Computed values

- TlAgThSe3 in Cmcm: r2SCAN+rVV10 ⟨q_Bader⟩(Tl) 0.61 e, ⟨q_Bader⟩(Ag) 0.15 e, ⟨q_Bader⟩(Th) 2.21 e, ⟨q_Bader⟩(Se) -0.99 e
- Nb₂S₉(011̄) surface in P1̄, #2, 3 S termination above S, from the bulk band edges: DFT-HSE06 surface ionisation energy 5.56 eV
- Ba₂SnTe₂S₂ in P2₁/m, #11: r2SCAN+rVV10 and r2SCAN electron Fröhlich parameter αe 1.79, polaron binding energy E_pol (electron) 30 meV, conduction-band polaron mass 0.54 m_0, Fröhlich α (holes) 1.88, binding energy of the hole polaron 33 meV, polaronic hole mass 0.84 m_0
- Cu₂InGaS₄ in I4̄, #82, p-type transport: r2SCAN + spin-orbit coupling (remark: The undoped crystal's own electrons and holes change the coefficient by 10 μV/K or more up to 10¹⁹ per cm³ at 900 K, and the second set's often at heavier doping and lower temperature too. Those values hang on the gap, and on giving electrons and holes the same relaxation time. r2SCAN usually makes a gap too narrow. HSE06 gives these bands a gap of 1.67 eV) Seebeck coefficient (1e+18 cm⁻³ doping, 900 K) 92 uV/K, Seebeck coefficient (1e+19 cm⁻³ doping, 900 K) 556 uV/K, Seebeck coefficient (1e+20 cm⁻³ doping, 900 K) 378 uV/K, Seebeck coefficient (1e+21 cm⁻³ doping, 900 K) 189 uV/K
- Ra₄Ti₃O₁₀(010) surface in Fmm2, #42: DFT-r2SCAN surface ionisation energy 3.05 eV
- junction between InP and InGaP (68.75% In), pseudomorphic on InP(001): HSE06 + spin-orbit coupling conduction band offset ΔEc (positive if lower in InP) 0.074 eV, valence band offset ΔEv (positive if lower in In₀.₆₈₇₅Ga₀.₃₁₂₅P) -0.129 eV, calculated Eg(InP) 1.384 eV, calculated Eg(In₀.₆₈₇₅Ga₀.₃₁₂₅P) 1.329 eV
- Mn4CrSe8 in R-3m: r2SCAN + spin-orbit coupling orbital contribution to the Cr magnetic moment with spins oriented along the c axis -0.010 Bohr magnetons
- Ba2Ta2O7 in Cmcm, electrons: r2SCAN + spin-orbit coupling Seebeck coefficient (1e+18 cm⁻³ doping, 600 K) -664 uV/K, Seebeck coefficient (1e+19 cm⁻³ doping, 600 K) -466 uV/K, Seebeck coefficient (1e+20 cm⁻³ doping, 600 K) -274 uV/K, Seebeck coefficient (1e+21 cm⁻³ doping, 600 K) -119 uV/K
- Ba₄GeSeBr₂ in P2/m, #10: r2SCAN+rVV10 colour parameter L* 53, CIE 1976 a* coordinate -4, CIELAB b* (+ yellow, − blue) 6, C* (CIELAB color) 8
- Cs₂Ni₂PaS₄ in C2/m, #12: DFT-r2SCAN formation enthalpy -1.30 eV atom⁻¹
- Sr₂FeAuS₄ in Cmc2₁, #36: DFT-r2SCAN formation enthalpy -1.35 eV atom⁻¹
- C₁₄H₁₄N₄O₄ in P1̄, #2, P = 4 GPa: PET-MAD-S 1.6+D3(BJ) (machine-learned potential) minimum optical phonon frequency ω_min at the Γ point (imaginary modes negative) 100.5 cm⁻¹
- M'-YTaO4 in P2/c, holes: r2SCAN + spin-orbit coupling Seebeck coefficient (1e+18 cm⁻³ doping, 900 K) 815 uV/K, Seebeck coefficient (1e+19 cm⁻³ doping, 900 K) 616 uV/K, Seebeck coefficient (1e+20 cm⁻³ doping, 900 K) 420 uV/K, Seebeck coefficient (1e+21 cm⁻³ doping, 900 K) 237 uV/K
- Sc₆PS₄ in Cmcm, #63: DFT-r2SCAN ε2^inter(0.5 eV) 64, ε2^inter(0.75 eV) 45, ε2^inter(1 eV) 36, ε2^inter(1.25 eV) 23, ε2^inter(1.5 eV) 14, ε2^inter(2 eV) 9.6
- sodium ferrite (NaFeO₂) in Pna2₁, #33: UppASD on a fit to orders in HSE06 Néel temperature TN adopted in atomistic spin dynamics (ASD) 953 K, f_max of the magnon dispersion at room temperature 25.1 THz, highest-energy magnon linewidth at room temperature 1.3 THz
- Ti2NbGa in Cmcm: DFT-r2SCAN titanium 3d density of states at the Fermi energy per eV per titanium atom 0.94, niobium 4d density of states at the Fermi energy per eV per niobium atom 0.71, gallium 4s density of states at the Fermi energy per eV per gallium atom 0.014, gallium 4p density of states at the Fermi energy per eV per gallium atom 0.31
- sodium metathioborate (NaBS₂) in R3̄c, #167: DFT-r2SCAN energy offset between the first and second valence bands 0.04 eV
- C₁₄H₁₈N₄O₂S₂Si in C2, #5: r2SCAN+rVV10 average volume per atom 10.2 Å^3/atom [measured: volume = 10.72 Å³/atom (173 K, diffraction)]
- Ag3NSeO3 in R3c, C on N's site, in equilibrium with the phases into which the crystal would decompose: r2SCAN with HSE06 band edges charge-state 0 formation energy (EF at the VB maximum) 4.14 eV, charge-state -1 formation energy (EF at the VB maximum) 5.38 eV
- MoAlGe(21̄1̄1) surface in P3₂12, #153: the study of adsorption in HSE06+D4 (starting from r2SCAN's structures) CO adsorption energy (HSE06+D4) -2.33 eV
- Sr₂CuMnO₃S(001) surface in P4/nmm, #129: DFT-r2SCAN E_surf 0.80 J/m^2
- NaCaMnO4 in Pnma: r2SCAN+U magnetic moment 0.00 Bohr magnetons per atom
- Pb4CdSTe4 in R3m: PET-OMAD-S (machine-learned potential) (remark: doubtful) lattice thermal conductivity (κxx + κyy + κzz)/3 at room temperature 0.885 W/m-K, phonon thermal conductivity κph in the plane normal to c at room temperature 0.846 W/m-K, c-axis phonon thermal conductivity κph at room temperature 0.963 W/m-K, isotopically pure lattice thermal conductivity κ_pure at room temperature, averaged over x, y and z 0.886 W/m-K
- PdAu2Sn6 in C2/m, (100) surface, 10.1 Å film: HSE12s (remark: doubtful) DOS near EF (about ±0.2 eV) 0.466 states/eV per atom